Formula, Space group, Case, Functional, Remark, Result, measured
CuAu2InTe4, #121, -, r2SCAN+rVV10, -, reflectance at a wavelength of 450 nm 24 %; reflectance at a wavelength of 550 nm 23 %; reflectance at a wavelength of 633 nm 17 %; reflectance at a wavelength of 650 nm 15 %, -
sodium sulfate-III, -, -, DFT (r2SCAN), -, a-axis hole effective mass 3.3 m₀; hole effective mass along the c axis 3.5 m₀; b-axis hole effective mass 5.2 m₀, -
Pt2Ag, #164, -, DFT (r2SCAN), -, elastic stiffness constant C11 356 GPa; elastic stiffness constant C12 161 GPa; elastic stiffness constant C13 141 GPa; elastic stiffness constant C33 285 GPa; elastic stiffness constant C44 31.9 GPa; elastic stiffness constant C14 -12.4 GPa, -
VRh3Pt12, #123, -, r2SCAN + SOC, -, anisotropy constant K 0.25 MJ/m³; magnetic anisotropy ΔE 0.37 meV per magnetic atom; μ₀M_spin 0.13 T, -
Sc0.208Y1.792O3, #206, disordered solid solution, DFT (r2SCAN), -, ⟨d_NN(Y–O)⟩ 2.28 Å; ⟨d_NN(Sc–O)⟩ 2.18 Å, -
CsNa2BO3, #59, electrons in the conduction band, HSE06 + SOC, -, thermoelectric power at 600 K and a carrier density of 1e+18 cm⁻³ -475 μV K⁻¹; thermoelectric power at 600 K and a carrier density of 1e+19 cm⁻³ -280 μV K⁻¹; thermoelectric power at 600 K and a carrier density of 1e+20 cm⁻³ -111 μV K⁻¹, -
CaReB4, #55, -, DFT (r2SCAN), -, net magnetic moment μ 0.0 μB/atom, -
La2Pt6As, #12, -, DFT (r2SCAN), -, ΔE_f -1.0 eV/atom, -
La3NiN, #62, -, DFT (r2SCAN), -, N NQCC (absolute value) 0.273 MHz; highest N NQR frequency 0.250 MHz, -
IrAgZn4Si2, #187, -, DFT (LDA), -, D(E) averaged from about 0.2 eV below to about 0.2 eV above E_F 0.293 states/eV per atom, -
C22H14N4O4, #2, -, r2SCAN+rVV10, -, m* of holes at 4° from the a-axis 1.4 m₀; hole effective mass at 12° from the normal to the ac plane 12 m₀, -
MgZn3S2Se2, #160, uniaxial strain ε = +0.5% along [0001], DFT (PBEsol), -, cell volume per atom 22 Å^3/atom, -
La2Zn5Al3, #115, -, DFT (r2SCAN), -, "L* (CIELAB colour) 82; redness (a*) -2; CIELAB yellow-blue coordinate b* 2; CIE 1976 a,b chroma 3", -
AgMo2O2(PO4)(P2O7), P21/c, -, r2SCAN+U, -, ΔE_f -2.1 eV/atom, -
zinc selenite, #62, "Zn-site vacancy (V_Zn), growth conditions most conducive to defect formation", r2SCAN with HSE06 band edges, -, charge-state +3 formation energy (E_F at the VB maximum) 2.62 eV; charge-state +2 formation energy (E_F at the VB maximum) 1.69 eV; charge-state +1 formation energy (E_F at the VB maximum) 3.05 eV; charge-state 0 formation energy (E_F at the VB maximum) 3.56 eV; charge-state -1 formation energy (E_F at the VB maximum) 3.80 eV; charge-state -2 formation energy (E_F at the VB maximum) 5.18 eV, -
yttrium oxyfluoride, #14, -, DFT (r2SCAN), -, electron effective mass 0.56 m₀, -
triclinic hilgardite (Ca2B5O9Cl·H2O), #1, mobile holes (h⁺), r2SCAN + SOC, -, thermoelectric power at 300 K and a carrier density of 1e+18 cm⁻³ 737 μV K⁻¹; thermoelectric power at 300 K and a carrier density of 1e+19 cm⁻³ 538 μV K⁻¹; thermoelectric power at 300 K and a carrier density of 1e+20 cm⁻³ 340 μV K⁻¹; thermoelectric power at 300 K and a carrier density of 1e+21 cm⁻³ 142 μV K⁻¹, -
LaCuSnS3, P21/m, +1% biaxial strain in the (001) plane, DFT (r2SCAN), doubtful: it relaxed to a cell whose proportions differ from the given one's by over 8%, "lowest ω_opt(Γ) (< 0 if imaginary) 48.67 cm-1; orientationally averaged electronic relative permittivity ε_r,∞ 7.279; direction-averaged n(0) 2.698", -
Mg3Zn2O5, #12, +1.5% biaxial (010) strain at constant perpendicular cell length, hybrid DFT (HSE06), -, lowest ω_opt(Γ) (< 0 if imaginary) 131.5 cm-1, -
"PbTiO3–Pb0.5Sr0.5HfO3 heterointerface, coherently strained to (001)-oriented PrScO3", -, -, a dielectric-dependent hybrid + SOC, this method failed a lab check: barrier for electrons, conduction band discontinuity ΔE_c (positive if higher in Pb0.5Sr0.5HfO3) 1.559 eV, -
6H-PbI2, P3m1, -, r2SCAN+rVV10, -, ratio of bulk to shear moduli (K/G) 2.08; longitudinal sound velocity 1.98 km s⁻¹; shear sound velocity 1.07 km s⁻¹; average acoustic velocity 1.19 km s⁻¹; T_Debye 102 K; κ_min 0.19 W m-1 K-1, "PbI2 (CdI2 type, P-3m1): longitudinal speed of sound 1.975 km/s (298 K, Hill average from single-crystal constants, Brillouin scattering), transverse speed of sound 1.03 km/s (298 K, Hill average from single-crystal constants, Brillouin scattering), Debye temperature 99.4 K (298 K, from elastic constants, Hill average of single-crystal elastic constants, Brillouin scattering)"
ScW2Mo(3 1 1) surface, #216, -, DFT (r2SCAN), -, E_surf 2.4 J/m2, -
stillwellite-type LaSiBO5, #144, "substitutional F on the O site (F_O), Wyckoff 3a (0.55, 0.4, 0.67), at the chemical potential limit that most favors the defect", r2SCAN with HSE06 band edges, further charges may be stable, ΔH_f (E_F = E_VBM + E_g/2) 0.67 eV, -
B2 ruthenium aluminide, -, -, DFT (LDA), -, cell volume per atom 13 Å^3/atom, volume 13.39 Å³/atom (diffraction)